Computed values

- Al₁₂CoMg₁₆ (space group Cm, monoclinic): r2SCAN meta-GGA formation energy -0.01 eV/atom
- In₂Mg₂S₃Te₂ (space group P3̄m1, trigonal): r2SCAN+D3(BJ) mean electron effective mass 0.32 m_e
- C₁₈H₁₅BrF₃NO (space group P1, triclinic): r2SCAN + SOC r2SCAN gap with the coupling 3.73 eV
- KCuO2 (space group I41/amd): r2SCAN+U volume 19.4 Å³/atom; vs lab value: KCuO2 (Cmcm): volume = 17.33 Å³/atom (diffraction)
- Y4PdGa3 (space group Pmm2): r2SCAN meta-GGA net magnetic moment 0.04 μB/atom
- VCaNaCl₆ (space group P3̄1c, trigonal): r2SCAN+U+rVV10 field gradient's asymmetry (V) 0.00, quadrupole coupling size (V) 9.22 MHz, highest NQR line (V) 1.98 MHz, field gradient Vzz (Cl) 8.77 ×10²¹ V/m², field gradient's asymmetry (Cl) 0.62, quadrupole coupling size (Cl) 17.3 MHz
- Fe6GaGe (space group P4/mmm), Pb substituting for Ge, 1 in 4: DFT (PBEsol) density of states within about 0.4 eV of the Fermi level 0.681 states/eV per atom, spin polarisation near the Fermi level -48.31 %, net spin moment of the cell 53.52 μB, largest spin moment on one atom 2.283 μB
- C₁₂H₁₀Br₂N₂Zn (space group P1̄, triclinic): r2SCAN+rVV10 bulk modulus 13 GPa
- ordered Mg₀.₇₅Zn₀.₂₅S (space group P4̄3m, cubic), at 600 K: r2SCAN meta-GGA median free path (heat carriers) 30 nm, median speed (heat carriers) 3.1 km/s, median lifetime (heat carriers) 9.7 ps
- Y2HgOsO8 (space group Cmmm): r2SCAN + SOC valence spin splitting 0.00 meV, valence spin splitting coefficient α 0.00 eV Å, conduction spin splitting 0.00 meV, conduction spin splitting coefficient α 0.00 eV Å
- CrB4O6N (space group F-43m): r2SCANh formation energy -2.39 eV/atom
- monoclinic CoAs₂, As vacancy (VAs), site 4e at 0.16 0.13 0.83, in the growth that favours it most: r2SCAN with HSE06 band edges (remark: further charges may be stable) formation energy with Fermi level in mid gap 2.40 eV